| formula | symmetry | theory | S_vib(50 K) [J/(mol K)] | S_vib(100 K) [J/(mol K)] | S_vib(200 K) [J/(mol K)] | S_vib(298 K) [J/(mol K)] | S_vib(600 K) [J/(mol K)] | S_vib(1000 K) [J/(mol K)] | measured |
|---|---|---|---|---|---|---|---|---|---|
| gadolinium hafnate (Gd2Hf2O7) | No. 227 | r2SCAN meta-GGA | 29 | 82 | 183 | 263 | 431 | 565 | - |
| Ga3O3(AsO4) | No. 160 | r2SCAN meta-GGA | 12 | 50 | 131 | 202 | 361 | 492 | - |
| quaternary Heusler TiFeCoAl | - | r2SCAN meta-GGA | 1.6 | 13.2 | 50.4 | 82.0 | 146.0 | 196.0 | - |
| Mg2Te2O7 | No. 8 | r2SCAN meta-GGA | 16 | 56 | 140 | 212 | 374 | 506 | - |
| manganese aluminum chromium selenide Mn2AlCr3Se8 | No. 166 | r2SCAN meta-GGA | 39 | 140 | 321 | 447 | 682 | 858 | - |
| palladium sulfide Pd3S2 | No. 155 | r2SCAN meta-GGA | 17.5 | 55.0 | 119.0 | 164.0 | 248.0 | 311.0 | - |
| Zr3Si | P42/n | r2SCAN meta-GGA | 10.0 | 39.2 | 90.4 | 126.0 | 192.8 | 243.2 | - |
| cesium peroxide (Cs2O2) | No. 71 | r2SCAN+rVV10 | 29.6 | 67.2 | 120.0 | 154.8 | 220.4 | 270.0 | standard entropy 144.34 J/(mol K) (298.15 K) |
| cubic cobalt diselenide (CoSe2) | No. 205 | r2SCAN meta-GGA | 5.7 | 26.4 | 65.4 | 92.4 | 143.1 | 180.9 | standard entropy 97.2 J/(mol K) (298 K, slightly extrapolated from data up to 282 K, read from graph) |
| BaIn(BO3)F2 | No. 176 | r2SCAN meta-GGA | 22.4 | 64.0 | 136.0 | 191.2 | 306.4 | 400.8 | - |
| iron phosphate (FePO4) | No. 33 | r2SCAN+U | 15.6 | 37.8 | 79.2 | 113.4 | 193.8 | 262.8 | FePO4 (P3121): standard entropy 122.2 J/(mol K) (298.15 K, PPMS calorimetry) |
| copper chromium hafnium sulfide CuCrHfS4 | No. 74 | r2SCAN meta-GGA | 18.9 | 59.5 | 138.6 | 197.4 | 312.9 | 400.4 | - |
| thallium hexafluoroarsenate (TlAsF6) | No. 148 | r2SCAN meta-GGA | 52.8 | 104.0 | 180.0 | 238.4 | 360.8 | 458.4 | - |
| sodium hafnium fluoride Na5Hf2F13 | No. 12 | r2SCAN meta-GGA | 44 | 148 | 356 | 516 | 838 | 1086 | - |
| sodium copper arsenide Na2CuAs | No. 63 | r2SCAN meta-GGA | 16.4 | 53.2 | 110.0 | 147.2 | 215.2 | 266.0 | - |
| BaCuP | P-6m2 | r2SCAN meta-GGA | 13.5 | 41.1 | 83.1 | 111.0 | 161.7 | 199.8 | - |
| magnesium mercury selenide Mg3HgSe4 | No. 215 | r2SCAN+rVV10 | 51.2 | 117.6 | 221.6 | 293.6 | 427.2 | 528.0 | - |
| KBBF (KBe2(BO3)F2) | No. 155 | r2SCAN meta-GGA | 14.4 | 45.0 | 102.6 | 151.2 | 267.3 | 369.9 | - |
| Ti3InN | Cmcm | r2SCAN meta-GGA | 6.5 | 30.0 | 79.5 | 119.0 | 198.0 | 260.0 | - |
| SrCa2SbN | No. 123 | r2SCAN meta-GGA | 19.0 | 59.0 | 123.0 | 167.5 | 250.5 | 313.5 | - |
| ZnBeSe2 | Pmn21 | r2SCAN meta-GGA | 11.6 | 36.8 | 82.0 | 115.2 | 180.4 | 230.0 | - |
| BaScS2F | P4/mmm | r2SCAN meta-GGA | 17.5 | 52.5 | 114.0 | 157.5 | 240.5 | 303.0 | - |
| gallium chromium tin oxide GaCrSnO6 | No. 102 | r2SCAN+U | 6.3 | 30.6 | 92.7 | 151.2 | 283.5 | 392.4 | - |
| Rb2Pd3S4 | Fddd | r2SCAN meta-GGA | 56.7 | 130.5 | 246.6 | 326.7 | 477.0 | 590.4 | - |
| Er2CuB4O10 | No. 14 | r2SCAN meta-GGA | 10 | 46 | 133 | 218 | 432 | 626 | - |
| titanium tin oxide TiSnO3 | No. 11 | r2SCAN+rVV10 | 11.5 | 33.5 | 76.5 | 112.0 | 187.5 | 248.5 | - |
| calcium fluorovanadate (Ca5V3O12F) | No. 2 | r2SCAN meta-GGA | 29 | 113 | 294 | 439 | 750 | 1004 | - |
| FeTeS | No. 31 | r2SCAN meta-GGA | 3.6 | 18.0 | 50.7 | 75.9 | 125.1 | 162.6 | - |
| calcium scandium tantalum oxide Ca2ScTaO6 | No. 11 | r2SCAN meta-GGA | 9 | 44 | 126 | 197 | 349 | 471 | - |
| Ge(SeO3)2 | No. 14 | r2SCAN meta-GGA | 11.7 | 41.4 | 106.2 | 163.8 | 292.5 | 400.5 | - |
| silver chromium tin selenide AgCr4SnSe8 | No. 216 | r2SCAN meta-GGA | 57 | 172 | 361 | 489 | 725 | 902 | - |
| Ba-Ag compound BaAg5 | No. 191 | r2SCAN meta-GGA | 56.4 | 133.2 | 228.6 | 286.8 | 390.6 | 466.8 | - |